{"compound": "tetragonal Bi2Zn2Rb", "space_group": "I4/mmm, #139", "method": "r2SCAN+rVV10", "enthalpy of formation [eV atom⁻¹]": -0.23}
{"compound": "InGaTe2", "space_group": "Cmc21", "method": "DFT (r2SCAN)", "enthalpy of formation [eV atom⁻¹]": -0.45}
{"compound": "chalcopyrite silver gallium telluride", "method": "DFT (PBE)", "enthalpy of formation [eV atom⁻¹]": -0.30, "lab value": "formation enthalpy = -140.2 kJ/mol"}
{"compound": "K2TlTe6", "space_group": "I4/mmm", "method": "r2SCAN+rVV10", "enthalpy of formation [eV atom⁻¹]": -0.49}
{"compound": "hexagonal Si2O13S3", "space_group": "P63/m, #176", "method": "DFT (r2SCAN)", "enthalpy of formation [eV atom⁻¹]": -1.74}
{"compound": "cubic ordered Hf0.25Zr0.75C", "space_group": "Pm-3m, #221", "method": "DFT (PBE)", "enthalpy of formation [eV atom⁻¹]": -0.95}
{"compound": "BaCuScS3", "space_group": "P21/m", "method": "HSEsol", "enthalpy of formation [eV atom⁻¹]": -1.87}
{"compound": "rhombohedral Sn13Au6Co8Zr13", "space_group": "R3, #146", "method": "DFT (r2SCAN)", "enthalpy of formation [eV atom⁻¹]": -0.58}
{"compound": "SrBe2As2", "space_group": "P-3m1", "system": "no spin", "method": "DFT (r2SCAN)", "enthalpy of formation [eV atom⁻¹]": -0.72}
{"compound": "C15 Pt2La", "method": "DFT (r2SCAN)", "enthalpy of formation [eV atom⁻¹]": -1.16}
{"compound": "C14 Laves phase Fe2Ti", "space_group": "P63/mmc, #194", "method": "DFT (r2SCAN)", "enthalpy of formation [eV atom⁻¹]": -0.21, "lab value": "formation enthalpy = -87.446 kJ/mol (298 K)"}
{"compound": "rhombohedral Zn3Li2NaP3", "space_group": "R3m, #160", "method": "r2SCAN+rVV10", "enthalpy of formation [eV atom⁻¹]": -0.50}
{"compound": "tetragonal germanium dioxide", "space_group": "I41/amd, #141", "method": "DFT (r2SCAN)", "enthalpy of formation [eV atom⁻¹]": -1.74, "lab value": "GeO2 (phase not stated): formation enthalpy = -536.8 kJ/mol (298 K)"}
{"compound": "AsTeCl", "space_group": "P-3m1", "method": "r2SCAN+D4", "enthalpy of formation [eV atom⁻¹]": -0.36}
{"compound": "orthorhombic In2Mg", "space_group": "Cmmm, #65", "method": "DFT (r2SCAN)", "enthalpy of formation [eV atom⁻¹]": -0.09}
{"compound": "spinel mercury indium sulfide", "method": "DFT (r2SCAN)", "enthalpy of formation [eV atom⁻¹]": -0.64}
{"compound": "antiperovskite Cr3GaN", "space_group": "Pm-3m", "system": "no spin", "method": "DFT (r2SCAN)", "enthalpy of formation [eV atom⁻¹]": -0.11}
{"compound": "hexagonal ScP2", "space_group": "P6/mmm, #191", "method": "SCAN", "enthalpy of formation [eV atom⁻¹]": -0.51}
{"compound": "tetragonal Sr2BaSiO5", "space_group": "I4/mcm, #140", "method": "DFT (r2SCAN)", "enthalpy of formation [eV atom⁻¹]": -3.22}
{"compound": "triclinic Ti5Ca2O12", "space_group": "P-1, #2", "method": "DFT (r2SCAN)", "enthalpy of formation [eV atom⁻¹]": -3.35}
{"compound": "anti-Ruddlesden–Popper Ca4As2O", "method": "DFT (r2SCAN)", "enthalpy of formation [eV atom⁻¹]": -1.95}
{"compound": "tetragonal Cd2TeI2", "space_group": "I-4m2, #119", "method": "r2SCAN+rVV10", "enthalpy of formation [eV atom⁻¹]": -0.61}
{"compound": "hexagonal PtRh2", "space_group": "P63/mcm, #193", "method": "DFT (PBEsol)", "enthalpy of formation [eV atom⁻¹]": 0.01}
{"compound": "monoclinic La3N2Br3", "space_group": "C2/m, #12", "method": "hybrid DFT (HSE06)", "enthalpy of formation [eV atom⁻¹]": -1.94}
{"compound": "monoclinic aluminum tetraoxycarbide", "space_group": "Cm, #8", "method": "DFT (r2SCAN)", "enthalpy of formation [eV atom⁻¹]": -2.47, "lab value": "Al4CO4 (Cmc21): formation enthalpy = -2303 kJ/mol (powder, 298.15 K, vapour pressure measurements)"}
{"compound": "cubic RhV7", "space_group": "Im-3m, #229", "method": "DFT (r2SCAN)", "enthalpy of formation [eV atom⁻¹]": -0.19}
{"compound": "triclinic TiBAsO6", "space_group": "P-1, #2", "method": "hybrid DFT (HSE06)", "enthalpy of formation [eV atom⁻¹]": -2.20}
{"compound": "orthorhombic Ga5Zr11", "space_group": "Amm2, #38", "method": "DFT (r2SCAN)", "enthalpy of formation [eV atom⁻¹]": -0.43}
{"compound": "hexagonal Pb3Cd3Ba2K", "space_group": "P63/mcm, #193", "method": "DFT (r2SCAN)", "enthalpy of formation [eV atom⁻¹]": -0.44}
{"compound": "monoclinic BiAg2Ca2As", "space_group": "P21/m, #11", "method": "DFT (r2SCAN)", "enthalpy of formation [eV atom⁻¹]": -0.74}
{"compound": "rhombohedral Cs3Sb7", "space_group": "R3, #146", "method": "HSEsol", "enthalpy of formation [eV atom⁻¹]": -0.26}
{"compound": "KMnCl3", "space_group": "Pnma", "method": "r2SCAN+U+rVV10", "enthalpy of formation [eV atom⁻¹]": -1.92, "lab value": "KMnCl3 (phase not stated): formation enthalpy = -223.4 kcal/mol (298 K, solution calorimetry)"}